Mg(OH)F (space group Pmn21) by HSE => formation energy from the elements -2.51 eV per atom
Nb2AlC MAX phase, +2.4% uniaxial strain parallel to [0001] by GGA-PBEsol => ρ_ph(300 K) in the ab plane 11.67 micro-ohm cm, ρ_ph(300 K) along c 58.11 micro-ohm cm, dimensionless electron–phonon coupling λ_el-ph 0.320, electron mean free path at 300 K 8.764 nm [experiment: unstrained Nb2AlC (211 MAX phase, P63/mmc): resistivity = 39 μΩ cm (300 K); unstrained Nb2AlC (P63/mmc): resistivity = 39 μΩ cm (295 K)]
Al6Te2SSe3, two-dimensional structure by PBE+D3(BJ) (remark: doubtful: it includes the strain energy of another functional's geometry) => formation energy from the elements -0.51 eV per atom
Cd4PCl5 (space group C2/m) by r²SCAN+rVV10 => mass density 4.64 g/cc, energy above the convex hull of competing phases 50 meV per atom, cohesive energy 2.60 eV per atom
HfNbC2 (space group P4/mmm) by GGA-PBEsol (remark: without LO-TO splitting) => highest optical phonon frequency at Γ 633 cm^-1
CuS (space group P-3m1), (0001) surface by r²SCAN => work function Φ 5.66 eV
Ca7Zr3Sb2O18 (space group P3) by r²SCAN => mass density 4.57 g/cc, energy above the convex hull of competing phases 21 meV per atom, cohesive energy 6.02 eV per atom
AlNbO3 (space group P-6m2), temperature: 300, grain: 20 by Boltzmann equation in r²SCAN => BTE-calculated mean phonon thermal conductivity κ_ph at 300 K using the r²SCAN functional 42.70 W m-1 K-1, r2SCAN κ_ph at 300 K for a crystallite size of 20 nm 11.6 W m-1 K-1
KNaHg2F6 (space group R3) by HSE => calculated energy band gap 3.13 eV
TlTe (thallium monotelluride) (space group R-3m) by r²SCAN+rVV10 => mass density 7.40 g/cc, energy above the convex hull of competing phases 163 meV per atom, cohesive energy 2.54 eV per atom, density of states at the Fermi level 0.12 per eV per atom [experiment: TlTe (tetragonal, I4/mcm): density = 8.42 g/cm³]
gray arsenic (space group R-3m) by GGA-PBE => calculated energy band gap 0.00 eV [experiment: As (amorphous): band gap = 1.18 eV (300 K)]
CaAuBi (space group F-43m) by r²SCAN+rVV10 => mean atomic volume 27.0 A^3/atom [experiment: volume = 26.80 Å³/atom (diffraction)]